compound, symmetry, functional, average volume per atom [Å³/atom], expt.
UAs (uranium arsenide), No. 166, r2SCAN, 26, UAs (Fm-3m): volume = 23.96 Å³/atom (diffraction)